DFT results

| Formula | Symmetry | Theory | Result | observed |
|---|---|---|---|---|
| Bi2O3 | R-3c, #167 | PET-OMAD-S (machine-learned potential) | V/N 15.8 Å³ per atom | Bi2O3 (P-421c): volume = 16.88 Å³/atom (diffraction) |
| In2O3 | R-3 | DFT-LDA | V/N 13.0 Å³ per atom | In2O3 (R-3c): volume = 12.61 Å³/atom (diffraction) |
| La4PS2Te | P2/m, #10 | r2SCAN+rVV10 | resistivity × MFP, worst axis 35.3 ×10⁻¹⁶ Ω m² | - |
| BaMoON2 | C2221 | HSE06 + spin-orbit coupling | intrinsic Seebeck coefficient at 900 K with DOS scattering -938 uV/K | - |
| Ca2IrB10 | Pbam | r2SCAN meta-GGA | electronic density of states at the Fermi level N(EF) 0.17 per eV per atom | - |
| As2TiV | P-3m1, #164 | r2SCAN meta-GGA | max. atomic moment 1.85 Bohr magnetons; μ_0M_s 0.00 T; magnitude of the spin polarization at the Fermi level 0.00 %; magnetic energy difference ΔE = E_other − EFM (lowest-energy other order) -115 meV per magnetic atom | - |
| RbCrV2O7 | P2/c | r2SCAN+U | EFG Vzz (Rb) 3.78 ×10²¹ V/m²; electric field gradient asymmetry η at the rubidium nucleus 0.74; unsigned quadrupole coupling constant (QCC) of Rb 12.2 MHz; highest-frequency Rb NQR line 6.63 MHz; EFG Vzz (Cr) -2.86 ×10²¹ V/m²; electric field gradient asymmetry η at the chromium nucleus 0.94 | - |
| Cu2CmO4 | I41/a | r2SCAN meta-GGA | me* 1.30 m₀ | - |